Calculated properties

| crystal | symmetry | system | functional | result | experiment |
|---|---|---|---|---|---|
| YPb | Cmcm | - | r2SCAN, harmonic, at constant volume | CV(298 K) from r2SCAN harmonic phonons 48.8 J/(mol K) | - |
| GaBSb₂ | P4̄m2 | - | PET-OMAD-S (machine-learned potential) | S_298.15 122.16 J/(mol K) | - |
| Ru₃Sn₇ | Im3̄m | - | PBEsol, quasi-harmonic to first order, at constant pressure, with the electrons' part, if any | constant-pressure heat capacity at room temperature calculated with PBEsol 246 J/(mol K) | - |
| K | Im3̄m | at 6 GPa | DFT (PBEsol) | mean linear expansion coefficient α at room temperature 9.563 10⁻⁶/K; average Grüneisen parameter at room temperature 0.591; CP(T = 300 K) 25.15 J/(mol K); S_298.15 49.71 J/(mol K) | K (A2 (bcc), Im-3m) at ambient pressure: linear thermal expansion coefficient = 84 10⁻⁶/K (273 to 323 K); K (Im-3m) at ambient pressure: Grüneisen parameter = 1.4, heat capacity = 29.16 J/(mol K) (298 K), standard entropy = 64.672 J/(mol K) (298 K) |
| PSF₃ | Pnma | - | r2SCAN+D4, harmonic | r2SCAN first phonon gap ω_top/ω_bottom (no gap = 1) 2.86; zero-point energy EZP from r2SCAN phonons 69.5 meV per atom; vibrational contribution to the entropy at 298 K using the r²SCAN functional 150.5 J/(mol K); CV(298 K) from r2SCAN harmonic phonons 91.5 J/(mol K) | - |
| trigonal Mg₃Sb₂ | - | - | PET-OMAD-S (machine-learned potential) | lowest Γ-point phonon frequency excluding acoustic modes (imaginary reported as negative) 75.54 1/cm; mean linear expansion coefficient α at room temperature 20.18 10⁻⁶/K; linear thermal expansivity normal to the c-axis at room temperature 15.64 10⁻⁶/K; CTE ∥ c at room temperature 29.26 10⁻⁶/K; average Grüneisen parameter at room temperature 1.752; CP(T = 300 K) 122.20 J/(mol K) | linear thermal expansion coefficient = 22.3 10⁻⁶/K (polycrystal, 300 to 773 K, dilatometry), linear thermal expansion coefficient = 18.8 10⁻⁶/K (trigonal, CaAl2Si2-type, in the basal plane, 299 to 770 K, multi-temperature synchrotron powder XRD), linear thermal expansion coefficient = 24.2 10⁻⁶/K (trigonal, CaAl2Si2-type, along c, 299 to 770 K, multi-temperature synchrotron powder XRD), heat capacity = 120 J/(mol K) (290 to 373 K, mean over 17-100 C) |
| Cd₃HgSe₄ | P4̄3m | - | DFT (PBEsol) | mean linear expansion coefficient α at room temperature 3.455 10⁻⁶/K; average Grüneisen parameter at room temperature 0.383; CP(T = 300 K) 193.20 J/(mol K); S_298.15 358.96 J/(mol K) | - |
| SrAl₄ | Fmmm | - | DFT (PBEsol) | mean linear expansion coefficient α at room temperature 15.00 10⁻⁶/K; average Grüneisen parameter at room temperature 1.451; CP(T = 300 K) 117.00 J/(mol K); S_298.15 148.10 J/(mol K) | - |
| La₂TiO₄ | I4/mmm | double counting: following, kelvin: 600 | PBEsol+DMFT at 600 K | percentage of magnetic-ion-derived states at the poorer edge of the DMFT gap Eg, reported as 0 if Eg is zero or set by a wide band 0.0 %; electronic heat capacity coefficient by DMFT 21.7 mJ/(mol K²) | - |
| LiF | - | - | PET-OMAD-S (machine-learned potential) | mean linear expansion coefficient α at room temperature 32.93 10⁻⁶/K; average Grüneisen parameter at room temperature 1.857; CP(T = 300 K) 42.96 J/(mol K); S_298.15 36.16 J/(mol K) | linear thermal expansion coefficient = 36 10⁻⁶/K, Grüneisen parameter = 1.59, heat capacity = 41.6 J/(mol K) (298.15 K, evaluated compilation), standard entropy = 37.1 J/(mol K) (298.15 K) |
| Rb4(N3)3I | Im-3 | - | r2SCAN+rVV10, harmonic | r2SCAN first phonon gap ω_top/ω_bottom (no gap = 1) 1.11; zero-point energy EZP from r2SCAN phonons 77.9 meV per atom; vibrational contribution to the entropy at 298 K using the r²SCAN functional 456 J/(mol K) | - |
| Pd₃Ge | I4/mcm | - | r2SCAN, harmonic | r2SCAN first phonon gap ω_top/ω_bottom (no gap = 1) 1.06; zero-point energy EZP from r2SCAN phonons 25.5 meV per atom; vibrational contribution to the entropy at 298 K using the r²SCAN functional 154.0 J/(mol K) | - |
| Zn₄TeSe₃ | P4̄3m | - | DFT (PBEsol) | mean linear expansion coefficient α at room temperature 7.635 10⁻⁶/K; average Grüneisen parameter at room temperature 0.838; CP(T = 300 K) 191.28 J/(mol K); S_298.15 300.40 J/(mol K); Δn (ne − no) 0.000 | - |
| NaLi₃Cl₄ | I4̄2m | - | r2SCAN, harmonic | r2SCAN first phonon gap ω_top/ω_bottom (no gap = 1) 1.13; zero-point energy EZP from r2SCAN phonons 38.8 meV per atom; vibrational contribution to the entropy at 298 K using the r²SCAN functional 247.2 J/(mol K) | - |
| ScAg₂ | I4/mmm | - | DFT (PBEsol) | S_298.15 113.64 J/(mol K) | - |
| hexagonal CdTe | - | - | DFT (PBEsol) | lowest Γ-point phonon frequency excluding acoustic modes (imaginary reported as negative) 26.94 1/cm; mean linear expansion coefficient α at room temperature 4.676 10⁻⁶/K; linear thermal expansivity normal to the c-axis at room temperature 4.608 10⁻⁶/K; average Grüneisen parameter at room temperature 0.491; CP(T = 300 K) 48.80 J/(mol K); S_298.15 95.50 J/(mol K) | CdTe (F-43m): Grüneisen parameter = 0.52 (high-temperature value, thermal expansion); CdTe (cubic, F-43m): linear thermal expansion coefficient = 5 10⁻⁶/K, heat capacity = 49.2 J/(mol K) (300 K), standard entropy = 95.2 J/(mol K) (298 K); CdTe (zincblende, F-43m): linear thermal expansion coefficient = 4.9 10⁻⁶/K (average) |